Calculated properties

Experimentally, ZrGe2 (Cmcm) has a volume of 17.78 Å³/atom (diffraction). PBEsol predicts that zirconium digermanide (ZrGe₂) (Cmcm, No. 63) has a volume of 18 Å³/atom.
HSE06 gives RaMgSbH (P3m1, No. 156) a volume of 27 Å³/atom.
HSE06 predicts that BaScLiSSe₂ (Cmcm, No. 63) has a volume of 23 Å³/atom.
PET-OMAD-S (machine-learned potential) gives Tl₂AgRhCl₆ (Fm-3m, No. 225) a volume of 24 Å³/atom.
r2SCAN predicts that IrPt₂Ag (R-3m, No. 166) has a volume of 15 Å³/atom.
r2SCAN gives Ti4CrZn3 (P4/mmm) a volume of 15 Å³/atom.
r²SCAN+rVV10 gives C₁₁H₁₁FN₂OS (P-1, No. 2) a volume of 10 Å³/atom.
Experimentally, InCl (P213) has a volume of 29.56 Å³/atom (diffraction). r²SCAN0 predicts that α-InCl (P213) has a volume of 30 Å³/atom.
r2SCAN gives La₂Zn₇Ag (Amm2, No. 38) a volume of 20 Å³/atom.
When Sc (P63/mmc) is measured, the volume is 24.97 Å³/atom (diffraction). r2SCAN predicts that scandium (Sc) (R-3m, No. 166) has a volume of 25 Å³/atom.
HISS predicts that Sr2Pd3CuBi4 (P-4m2) has a volume of 25 Å³/atom.
r2SCAN gives TbMg₄O(BO₃)₃ (Cm, No. 8) a volume of 10 Å³/atom.
r2SCAN predicts that Y₃Ni₈Pd (R3m, No. 160) has a volume of 14 Å³/atom.
r²SCAN+SOC gives Hf₂Ta₃N₄ (P-3m1, No. 164) a volume of 12 Å³/atom.
r2SCAN predicts that GdAu₆Si₂ (P4/mmm, No. 123) has a volume of 18 Å³/atom.
HSE06 predicts that Hf₄IrAu (P4/mmm, No. 123) (+3% [001] uniaxial strain) has a volume of 20 Å³/atom.